With r2SCAN, we obtain for the cadmium tin selenide CdSnSe2 (Pnma) a density of 5.63 g/cm³, an energy above competing phases of 38 meV/atom and a cohesive energy of 2.92 eV/atom. With r2SCAN, we obtain for intermetallic YSn2 (Cmcm) a mean on site force constant (Y) of 98 N/m and a mean on site force constant (Sn) of 80 N/m. With r2SCAN+rVV10, we obtain for Sc2SbTe (R-3m) an interband ε2 (3 eV) of 9.6 and an interband ε2 (5 eV) of 7.5. Calculations on a Ni atom occupying a Co lattice site in silver cobalt oxide AgCoO2 (P63/mmc) with r2SCAN with HSE06 band edges yield a unpaired electrons (charge +1) of 0.00, a unpaired electrons (charge 0) of 1 and a unpaired electrons (charge -1) of 2. With r2SCAN, we obtain for a neutral missing Ag atom in Ag2MgInF7 weberite (4c position, (x, y, z) = (0.25, 0.25, 0.25), silver-rich environment) a formation energy of 0.90 eV. With r2SCAN+SOC, we obtain for the strontium oxide SrO (P63/mmc) a volume of 16.9 Å³ per atom. Experiment gives SrO (Fm-3m) a volume of 14.99 Å³/atom (diffraction). With PBEsol+DMFT at 600 K with a fixed double counting, paramagnetic, we obtain for intermetallic ZrTiCo2 (Fm-3m) (double counting: fixed, bands: pbesol, kelvin: 600) a paramagnet's gap by DMFT of 0.0 eV, a mass enhancement by DMFT of 1.76, an electronic heat capacity coefficient γ by DMFT, per formula unit of 21.5 mJ/(mol K²), a lasting local moment by DMFT of 0.53 μB and a largest instantaneous local moment along one axis by DMFT of 1.62 μB. Calculations on Cs2HgI4 (P21/m) with r2SCAN+rVV10 yield a hole mass (along b) of 0.29 m_e, a hole mass (along a) of 4.7 m_e and a hole mass (normal to the ab plane) of 7.3 m_e.